Compound; Space group; Case; Functional; Remark; Result; experimental value
NiRhIr; C2/m; -; r2SCAN+SOC; -; "MAE density 1.15 MJ/m³; anisotropy energy E_ani 0.14 meV per magnetic atom; magnetic anisotropy field HK 9.3 T; κ (magnetic hardness) 3.89; theoretical maximum energy product 19 kJ/m³; spin magnetization μ₀M 0.31 T"; -
ZrGeO4; I41/amd; temperature: 300; DFT-r2SCAN; -; "highest principal lattice thermal conductivity (LTC) at room temperature from an r2SCAN phonon BTE calculation 15.72 W/mK; directionally averaged lattice thermal conductivity κl at room temperature for a monoisotopic composition (Peierls–Boltzmann equation, r2SCAN) 14.17 W/mK; 4ph scattering rate Γ_4ph normalised by the total rate for heat-carrying modes at room temperature (BTE with r2SCAN force constants) 4.7 %; Λ at κ_cum/κL = 0.5 (r2SCAN phonon BTE, 300 K) 35.8 nm; κ_lat along the a axis at room temperature from the phonon Boltzmann equation in r2SCAN 13.07 W/mK; κL along b at room temperature (r2SCAN, phonon BTE) 13.07 W/mK"; -
HfNiZn₁₁; C2/m; -; DFT-r2SCAN; -; "Hf 5d orbital occupancy per atom 3.9; EF-referenced center of mass of the occupied Hf 5d partial DOS -2.08 eV; Ni 3d orbital occupancy per atom 9.1; EF-referenced center of mass of the occupied Ni 3d partial DOS -1.83 eV; Zn 3d orbital occupancy per atom 10; EF-referenced center of mass of the occupied Zn 3d partial DOS -7.78 eV"; -
P6₄22 TaSi₂(0001)/P3̄m1 Ge₂As₂Te₅(0001) interface; -; -; r2SCAN+rVV10; -; "shortest film–substrate distance 2.84 angstrom; interfacial dipole shift -0.09 eV"; -
Ag3VSe3S; R3m; holes; r2SCAN+SOC; The undoped crystal's own electrons and holes change the coefficient by 10 μV/K or more up to 10¹⁸ per cm³ at 600 K and up to 10¹⁹ at 900 K, and the second set's often at heavier doping and lower temperature too. Those values hang on the gap, and on giving electrons and holes the same relaxation time. r2SCAN usually makes a gap too narrow. HSE06 gives these bands a gap of 1.53 eV; maximum PF/τ at room temperature with a Seebeck coefficient of at least 100 μV/K in magnitude 16 ×10¹⁰ W/(m K² s); -
ScAg₃Zn₂; P6₃/mmc; -; DFT-r2SCAN; -; density of states within about 0.4 eV of the Fermi energy 0.475 states/eV per atom; -
Pnma Bi₂S₃(100)/P4₂/mnm SnO₂(100) interface; -; -; r2SCAN+rVV10; -; "work of separation 0.393 J/m^2; shortest film–substrate distance 2.42 angstrom; interfacial dipole shift -1.24 eV"; -
Al₅Nb₃O₁₂; P3̄c1; gap: HSE06, wavelength: 589, thickness: 500; r2SCAN with independent particles and HSE06's gap, at 589 nm; -; "real part of the refractive index at 589 nm (provided the direct gap exceeds the photon energy) 2.59; optical birefringence at λ = 589 nm (provided ħω is below the direct bandgap) 0.839"; -
C₁₄H₁₄N₁₂O₆Zn; P1̄; N-site vacancy (V_N), atomic position 2i: 0.0, 0.1, 0.24; r2SCAN+rVV10 with HSE06 band edges; further charges may be stable; "unpaired-spin count for q = 0 1; unpaired-spin count for q = -1 0.00"; -
R3̄m NaYS₂(0001)/R3̄m NaErS₂(0001) interface, coincidence cell 3; -; -; r2SCAN+rVV10; -; "work of separation 1.42 J/m^2; shortest film–substrate distance 2.88 angstrom; interfacial dipole shift -0.0464 eV"; -
HgZrS₂; P2/m; -; r2SCAN+rVV10; -; D(EF) with spin-orbit interaction 0.22 per eV per atom; -
BaTe₂O₆; Cmcm; Ba-site vacancy (V_Ba); DFT-HSE06; further charges may be stable; "(+2/0) CTL above the VBM 0.67 eV; (+2/0) CTL below the CBM 2.66 eV; (0/-2) CTL above the VBM 0.98 eV; (0/-2) CTL below the CBM 2.35 eV"; -
BaCrO₄; P2₁/c; -; DFT-r2SCAN; -; elastic constant C46 -5.0 GPa; -
Fe₅Ni₄; I4/mmm; -; DFT-r2SCAN; metallic, and in good metals electrons carry most of the heat; "electronic thermal conductivity at room temperature from the Wiedemann–Franz law (PBEsol) 240 W/mK; bulk/shear modulus ratio 2.65; longitudinal speed of sound 5.86 km s⁻¹; speed of sound (transverse waves) 2.94 km s⁻¹; average speed of sound 3.29 km s⁻¹; θD 437 K; minimal lattice thermal conductivity (k_min) 1.3 W/mK"; -
amorphous Si75Zr25 oxynitride with 56% N; -; -; r2SCAN+rVV10; a learned potential made the glass; "high-frequency dielectric constant ε∞ 4.03; static dielectric constant ε0 10.5"; -
Cu₃ZnTi₂₄Se₄₈I(001) surface; Pm; -; r2SCAN+rVV10; -; surface formation energy 0.07 J/m^2; -
KPrGeSe₄; P2₁; -; r2SCAN+rVV10; -; volume per atom 29.2 Å³ per atom; volume 29.20 Å³/atom (298 K, diffraction)
P2/c InNbO4(110) on P-4m2 InGaAs2(100) [zincblende (110)]; -; -; r2SCAN+rVV10; -; "work of separation 0.632 J/m^2; shortest film–substrate distance 1.90 angstrom; interfacial dipole shift 0.162 eV"; -
LaRuZnGa₂; P4/mmm; -; DFT-r2SCAN; -; "Vzz at the La nucleus 1.44 ×10²¹ V/m²; ηQ(La) 0.00; La NQCC (absolute value) 7.15 MHz; highest nuclear quadrupole resonance frequency of lanthanum 1.53 MHz; Vzz at the Ru nucleus -0.61 ×10²¹ V/m²; ηQ(Ru) 0.00"; -
HfIr₂Zn; Fm3̄m; -; SOGGA; doubtful; density of states within about 0.4 eV of the Fermi energy 0.160 states/eV per atom; -
Rb₂TlInSe₄; I4̄2m; temperature: 600, bands: hse06, doping: 19; r2SCAN's bands fitted to HSE06's (with spin-orbit coupling); -; band gap (+) or band overlap (−) of the band structure used, in HSE06 with SOC 2.07 eV; -
CaZn2Sb2; P-3m1; electrons; r2SCAN+SOC; The undoped crystal's own electrons and holes change the coefficient by 10 μV/K or more up to 10¹⁹ per cm³ at 300 K, up to 10¹⁹ at 600 K and up to 10²⁰ at 900 K, and the second set's often at heavier doping and lower temperature too. Those values hang on the overlap, and on giving electrons and holes the same relaxation time. r2SCAN can close a real gap. HSE06 gives these bands a gap of 0.27 eV; "maximum PF/τ at room temperature with a Seebeck coefficient of at least 100 μV/K in magnitude 7.8 ×10¹⁰ W/(m K² s); maximum PF/τ at 600 K with a Seebeck coefficient of at least 100 μV/K in magnitude 37 ×10¹⁰ W/(m K² s)"; -
ordered CaTe₀.₅Se₀.₅; R3̄m; -; r2SCAN+rVV10; without LO-TO splitting; highest Γ-point phonon frequency 242 cm⁻¹; -
CsTlCl2; R-3m; -; r2SCAN+rVV10; -; "convex hull distance ΔE_hull 47 meV atom⁻¹; cohesive energy (E_coh) 3.17 eV per atom; density ρ 4.64 g/cc; ΔEf with SOC -1.685 eV per atom"; -
P4/mmm TaRu(110)/P6₃mc InN(101̄0) interface; -; -; r2SCAN+rVV10; -; "shortest film–substrate distance 1.93 angstrom; interfacial dipole shift 0.277 eV"; -
NbAl₂; Cmmm; -; DFT-r2SCAN; -; "ratio of absorption cross-section to particle volume for a small sphere suspended in water at wavelengths of 400 to 700 nm 14 μm²/μm³; ratio of absorption cross-section to particle volume for a small sphere suspended in water at wavelengths of 700 to 1350 nm 4.9 μm²/μm³"; -
FeRhIr₂; C2/m; -; DFT-r2SCAN; -; "minimum Fe–Ir interatomic distance 2.64 angstrom; minimum Rh–Ir interatomic distance 2.68 angstrom"; -
AlH₂P₃O₁₀·2H₂O; P2/c; -; r2SCAN+rVV10; -; "Vzz at the Al nucleus 0.57 ×10²¹ V/m²; ηQ(Al) 0.26; Al NQCC (absolute value) 2.02 MHz; highest nuclear quadrupole resonance frequency of aluminum 0.597 MHz"; -
La₂VRh₃As₄; P4̄m2; -; DFT-r2SCAN; -; "elastic constant C11 200 GPa; elastic constant C12 83.4 GPa; elastic constant C13 99.9 GPa; elastic constant C33 187 GPa; elastic constant C44 59.4 GPa; elastic constant C66 43.0 GPa"; -
LuTiO3I; C2/m; -; r2SCAN+rVV10; -; "convex hull distance ΔE_hull 19 meV atom⁻¹; cohesive energy (E_coh) 6.40 eV per atom; density ρ 5.97 g/cc; ΔEf with SOC -3.141 eV per atom"; -
CaMnAl₁₁; C2/m; -; DFT-r2SCAN; -; maximum spin moment within an atomic sphere 2.70 μB; -
AgIrO4; P-1; -; DFT-r2SCAN; -; "elastic constant C24 -10.8 GPa; elastic constant C25 -7.2 GPa; elastic constant C26 -22.7 GPa; elastic constant C34 -6.0 GPa; elastic constant C35 -24.7 GPa; elastic constant C36 1.1 GPa"; -